Q: What does DD-r2SCANH with spin-orbit coupling give for monoclinic B2 Ba1 O6 Ti1 (space group #8)?
A: The theoretical electronic band gap is 7.00 eV.

Task: estimate the PBEsol result for hexagonal LiO (space group P63/mmc) (+3% biaxial strain in the (11-20) plane, other dimensions held).
Answer: theoretical electronic band gap 1.98 eV
Measurements on unstrained LiO (P63/mmc) find an optical gap of 3.0 eV (powder, 295 K, UV/Vis diffuse reflectance).

Task: estimate the PBE0@PBE result for SrS (space group Fm-3m) (on the lattice of SrSe).
Answer: theoretical electronic band gap 4.43 eV
Experiment gives unstrained SrS (Fm-3m) a band gap of 4.1 eV (298 K).

Q: What does HSE06@PBE give for the (11-20) surface plane of rhombohedral Ba1 Ca1 F4 (space group #166) (8.4 Å thick layer)?
A: The theoretical electronic band gap is 7.50 eV.

Task: estimate the HSE06 result for SrV2O6 (space group Pnma).
Answer: theoretical electronic band gap 4.31 eV

Task: estimate the PBE0@PBE result for cubic I4 K3 Rb1 (space group #221).
Answer: theoretical electronic band gap 5.66 eV

Task: estimate the TASK result for wurtzite BeO (space group P63mc) (at 6 GPa).
Answer: theoretical electronic band gap 10.17 eV
When BeO (wurtzite, P63mc) at ambient pressure is measured, the band gap is 10.6 eV.

Task: estimate the LDA (VWN) result for a two-dimensional crystal of Mo1 S4 W1.
Answer: theoretical electronic band gap 0.00 eV